## BiRhSe (P213, 12 atoms per cell)
Measured results
unit cell volume: 248 Å³

## Sr5As3O12F (P63/m, 42 atoms per cell, 294 K, diffraction)
Measured results
unit cell volume: 639 Å³

## ScH6N2Cl3 (P-1, 48 atoms per cell, diffraction)
Measured results
unit cell volume: 662 Å³

## InSb (cubic, F-43m, 8 atoms per cell)
Measured results
unit cell volume: 272 Å³

## K3AlP2 (P-1, 48 atoms per cell, diffraction)
Measured results
unit cell volume: 1420 Å³

## Y2Co7 (Gd2Co7 type, R-3m, hexagonal axes, 54 atoms per cell)
Measured results
unit cell volume: 783 Å³

## Ti4MoSiB2 (tetragonal T2 (Mo5SiB2 type), out-of-plane ordered, I4/mcm, 32 atoms per cell, powder, X-ray diffraction)
Measured results
unit cell volume: 419 Å³

## SiO2 (β-cristobalite, Fd-3m, Z = 8, pseudocubic)
Measured results
unit cell volume: 361 Å³